PBEsol predicts that rutile SnO2 (space group P42/mnm) (started as Pnnm) has a polycrystalline shear modulus in the Voigt-Reuss-Hill approximation of 88.16 GPa, a Young's modulus (Voigt–Reuss–Hill average) of 229.4 GPa, a C11 of 230.4 GPa, a C12 of 163.2 GPa and a C13 of 144.3 GPa. In experiments on it, the shear modulus is 101.7 GPa, the Young's modulus is 262 GPa (single crystal, Voigt-Reuss-Hill average of ultrasonic elastic constants), the C11 is 261.7 GPa (single crystal), the C12 is 177.2 GPa (single crystal) and the C13 is 155.5 GPa (single crystal).
r2SCAN gives monoclinic Na2HfF6 (space group C2/c) (remark: without LO-TO splitting) a highest optical phonon frequency at Γ of 563 cm^-1.